Simulation summary

We ran r2SCAN on Pb3Zr2TiO9 [P3m1, trigonal] (remark: has imaginary modes) and found that its maximum imaginary frequency in the phonon spectrum (given as negative) is -36 cm^-1, its frequency of the highest phonon mode is 803 cm^-1 and its maximum longitudinal phonon frequency at the Gamma point is 794 cm^-1. We ran PBEsol+D3(BJ) on HOF [P212121, orthorhombic] and found that its calculated band gap is 3.66 eV. When Ca2CoPtO6 [P-1] is calculated with r2SCAN+U, the C44 is 37.0 GPa, the C55 is 72.3 GPa, the C66 is 63.9 GPa, the C14 is -8.4 GPa, the C15 is 12.6 GPa and the C16 is 13.1 GPa. When Sc6Ru4FeCo [P4/mmm, tetragonal] (+2% uniaxial strain along [100]) is calculated with PBEsol (remark: doubtful), the strain energy is 3.475 meV atom⁻¹. We ran r2SCAN on NiPd [Pmma, orthorhombic] and found that its magnetic moment at the Ni site is 0.99 μB and its magnetic moment at the Pd site is 0.27 μB. When La2O [P63mc, hexagonal] is calculated with MACE-MPA-0 (machine-learned potential), the Hill-averaged shear modulus GH is 14.37 GPa, the isotropic Young's modulus in the Voigt–Reuss–Hill (VRH) scheme is 39.34 GPa, the C11 is 80.94 GPa, the C12 is 33.17 GPa, the C13 is 30.65 GPa and the C33 is 100.2 GPa. We ran HSE06 on interstitial H in CaAl2Si2-type BaMg2As2 [P-3m1] and found that its ε(-/+) − Ev is 0.82 eV and its Ec − ε(-/+) is 0.85 eV. When MgAg6Sb [P4/mmm, tetragonal] is calculated with r2SCAN (remark: metallic, and in good metals electrons carry most of the heat), the K/G is 4.30, the longitudinal sound velocity is 3.57 km/s, the S-wave velocity VS is 1.51 km/s, the Debye-averaged speed of sound is 1.70 km/s, the θ_Debye is 192 K and the minimum lattice thermal conductivity is 0.53 W/(m K). When α-germanium monosulfide is calculated with QSGW with the vertex, the Eg (QSGW with vertex corrections) is 1.19 eV and the minimum direct band gap from QSGW with vertex corrections is 1.76 eV. Experiment gives it a band gap of 1.65 eV (orthorhombic, direct) and a smallest direct gap of 1.6 eV (single crystal, room-temperature absorption). We ran r2SCAN on AuScSnSe3 [Pnma, orthorhombic] and found that its electronic band gap at the r2SCAN level without SOC is 0.10 eV. We ran PBEsol+D3(BJ) on bismuth fluoride [Cmcm, orthorhombic] and found that its lowest zone-center optical phonon frequency (negative if imaginary) is 49.69 cm^-1. We ran PET-OMat-S (machine-learned potential) on a neutral Se vacancy (next to 3 Sc) in ScGeSbSe4 [R3m] (28-atom cell, from the pure elements) (remark: doubtful: it includes the strain energy of another functional's geometry) and found that its E_f is 3.33 eV. When FeCo2Pt4Ni [P2/m, monoclinic] (+1% biaxial strain in the (100) plane, other dimensions held) is calculated with PBEsol, the average nearest-neighbour interatomic distance is 2.633 Å, the distance from nickel to the closest atom in its first coordination shell is 2.635 Å and the longest Ni bond length in the first coordination shell is 2.698 Å. We ran r2SCAN+rVV10 with HSE06 band edges on Hg_i in ordered Hg0.5Zn0.5Te [P-4m2, tetragonal] (in the growth that favours it most) (remark: further charges may be stable) and found that its defect formation energy at the valence band maximum (q = +1) is 1.40 eV and its defect formation energy at the valence band maximum (q = 0) is 1.97 eV. We ran r2SCAN+U on LiTl2MoF6 [Fm-3m, cubic] and found that its mean Bader basin volume V_Bader of Li is 3.2 Å3, its mean Bader basin volume V_Bader of Tl is 24.9 Å3, its mean Bader basin volume V_Bader of Mo is 12.1 Å3 and its mean Bader basin volume V_Bader of F is 13.5 Å3. We ran HSE06 on YGa3N4 [Pmm2, orthorhombic] and found that its V/N is 12.8 Å³ per atom. When NiPd3Co4 [C222, orthorhombic] is calculated with PBEsol, the polycrystalline longitudinal sound velocity is 5.614 km/s, the isotropic aggregate VS is 2.852 km/s and the Debye temperature from elastic constants is 413.7 K. When Ti2MnIr2AgAl2 [P-4m2, tetragonal] is calculated with r2SCAN, the imaginary part of the dielectric constant due to interband transitions at 3 eV is 22 and the imaginary part of the dielectric constant due to interband transitions at 5 eV is 12. We ran r2SCAN + spin-orbit coupling on lanthanum orthotellurate [P21/c, monoclinic] and found that its r²SCAN bandgap including SOC is 4.24 eV. Experimentally, La2TeO6 (P212121) has a band gap of 4.3 eV (powder, diffuse reflectance). We ran LDA on Fe5Al2 [R-3m, rhombohedral] (remark: doubtful: it includes the strain energy of another functional's geometry) and found that its ΔEf is -0.23 eV atom⁻¹. When BeHg2Zn2Se5 [R3m, rhombohedral] is calculated with r2SCAN, the crystallographic density Dx is 6.435 g/cc, the average nearest-neighbour interatomic distance is 2.443 Å, the lattice constant a is 4.055 Å, the c-axis lattice parameter is 50.88 Å and the average distance from the Be site to its 4 nearest neighbors is 2.368 Å. We ran r2SCAN on TiGeO4 [I-4m2] (-3.6% biaxial strain in the (110) plane, other dimensions held) and found that its lowest zone-center optical phonon frequency (negative if imaginary) is 195.9 cm^-1, its average ε∞ is 4.750 and its direction-averaged n(0) is 2.179. We ran r2SCAN+rVV10 on Rb2CuVS4 [Fddd, orthorhombic] and found that its modulus of rigidity is 11.5 GPa, its E-modulus is 29.9 GPa, its lateral contraction ratio ν is 0.30, its crystallographic density Dx is 3.32 g/cc, its bulk modulus (K) is 22.7 GPa and its AU is 3.0. When CsUCl4 [C2/c] is calculated with r2SCAN+U, the formation energy relative to the convex hull is 65 meV atom⁻¹ and the crystallographic density Dx is 4.02 g/cc.